- In0.875Ga0.125As0.25P0.75/In0.25Al0.75P0.625Sb0.375 on InP(001): HSE06 + SOC valence band step from In0.25Al0.75P0.625Sb0.375 to In0.875Ga0.125As0.25P0.75 -0.302 eV, computed band gap Eg of In0.875Ga0.125As0.25P0.75 1.134 eV, computed band gap Eg of In0.25Al0.75P0.625Sb0.375 1.330 eV
- tetragonal Al2BeY2O7 (211) surface in P-421m: DFT-r2SCAN E_surf 1.36 J m⁻²
- trigonal SbI3, native iodine interstitial, in equilibrium with the phases into which the crystal would decompose: r²SCAN+rVV10 with HSE06 band edges (remark: further charges may be stable) energy of defect formation with the Fermi level at the gap centre 1.75 eV
- 3C-SiC in F-43m, Re on Si's site: r²SCAN with HSE06 band edges E_ZPL (electron capture, initial charge +2) 1.75 eV, reorganization energy for electron capture by the q = +2 defect 0.32 eV, average phonon energy for electron capture in charge state +2 96 meV, lower-bound estimate of the Huang–Rhys parameter S for electron trapping in charge state +2 3.3, classical energy barrier to non-radiative electron capture by the defect in charge state +2 1.63 eV, luminescence peak if a centre of charge +2 captures an electron radiatively 1.43 eV
- sillenite Bi12SiO20, on the r2SCAN structure: r²SCAN0 computed energy gap 4.60 eV [measured: band gap 3.25 eV (298 K)]
- tetragonal In2CuSrGe in I4mm: DFT-PBEsol K0 60 GPa
- monoclinic ScSe2 in C2/m, vacant scandium site, in the growth that favours it most: r²SCAN with HSE06 band edges E_f(q = -3, EF = E_VBM) 2.18 eV
- LiSbF6 in R-3, Li vacancy: r²SCAN with HSE06 band edges (remark: further charges may be stable) no. of unpaired electrons for defect charge 0 1, no. of unpaired electrons for defect charge -1 0.00
- stannite-type InZn2CuSe4 (001) surface, terminated by a half-occupied layer of Zn over 2 Se, from the bulk band edges: DFT-r2SCAN surface IP 4.96 eV
- R-3m PtCoO2(0001) on Pmc21 InGaN2(010) [wurtzite (10-10)]: r²SCAN+rVV10 (remark: this method failed a lab check: work of separation) separation work 3.63 J m⁻²
- Ba2Ir2Sn in C2/c: DFT-r2SCAN (remark: metallic, and in good metals electrons carry most of the heat) B/G ratio 2.38, longitudinal wave velocity 3.32 km/s, shear sound velocity 1.72 km/s, mean sound velocity vm 1.93 km/s, Debye characteristic temperature 191 K, minimum phonon thermal conductivity 0.42 W m⁻¹ K⁻¹
- tetragonal MoVO5 (101) surface in P4/n, terminated by a half-occupied layer of O over O, a half-occupied layer of O and Mo: r²SCAN+rVV10 O surface-atom displacement along the outward normal, referenced to the slab center 0.32 Å
- monoclinic Pd2Ti in C2/m: DFT-HSE06 D(E) averaged from about 0.4 eV below to about 0.4 eV above EF 0.396 states/eV per atom
- monoclinic Bi2S2O9 in C2: the learned potential PET-MAD, at its own relaxed structure and not DFT's MLIP-relaxed volume 15.84 Å³ per atom, MLIP formation energy (MLIP-relaxed structures) -1.446 eV atom⁻¹, MLIP energy above competing phases (MLIP-relaxed structures) 38 meV per atom [measured: Bi2S2O9 (P-1): volume 13.49 Å³/atom (diffraction)]
- Bi3AsTe6 in R3m: r²SCAN+rVV10 % change in a per 1% change in cell volume 0.16, Δc/c (%) per 1% ΔV/V 0.67
- monoclinic RuTa2CsTe3 in P21/m: DFT-r2SCAN Drude plasma frequency for E ∥ a 0.23 eV, b-axis plasma frequency 2.46 eV, c-axis plasma frequency 0.26 eV, maximum-to-median ratio of the three plasma frequency components, calculated with r2SCAN 7.9
- SrAu2Se2 in I41/amd: r²SCAN+rVV10 shifted to the HSE06 gap computed onset energy in excess of the band gap Eg 0.29 eV, direct absorption onset at α = 10 μm⁻¹ 3.03 eV, α_direct at λ = 589 nm 0.00 per μm, ideal solar cell efficiency η (thickness L = 0.5 μm, direct absorption) 9.9 %
- rhombohedral Rh3MgSi7 in R-3c: DFT-r2SCAN color coordinate L* 74, a* value 2, CIELAB b* -3, CIELAB chroma C* 4
- Mn2Ga2S5 in P-3m1: r²SCAN+rVV10 one-dimensional rms displacement of Mn atoms at 0 K 0.053 Å, one-dimensional rms displacement of Ga atoms at 0 K 0.044 Å, one-dimensional rms displacement of S atoms at 0 K 0.053 Å
- In2AlAsSb2 in Imm2: DFT-HSE06 computed energy gap 0.62 eV
- rhombohedral LuLaMgSiO6 in R3: DFT-PBEsol lowest ω_opt(Γ) (< 0 if imaginary) 113.5 cm-1, mean electronic dielectric constant ε∞ 4.411, direction-averaged n(0) 2.100, signed birefringence (nε − nω) -0.032
- vertical CdBr2/W0.25Mo0.75Te2 heterostructure of monolayers: r²SCAN+rVV10 with HSE06 band edges (remark: this method failed a lab check: barrier for holes) valence band step from CdBr2 to W0.25Mo0.75Te2 2.92 eV
- tetragonal Au2SrSb2 in P4/nmm: r²SCAN+rVV10 occupation n_5d per Au atom 9.7, centre of gravity of the occupied Au 5d states with respect to the Fermi energy -5.11 eV, occupation n_5s per Sb atom 1.8, centre of gravity of the occupied Sb 5s states with respect to the Fermi energy -9.72 eV, occupation n_5p per Sb atom 3.9, centre of gravity of the occupied Sb 5p states with respect to the Fermi energy -3.57 eV
- hexagonal LiB (10-10) surface in P63/mmc: DFT-r2SCAN workfunction 1.97 eV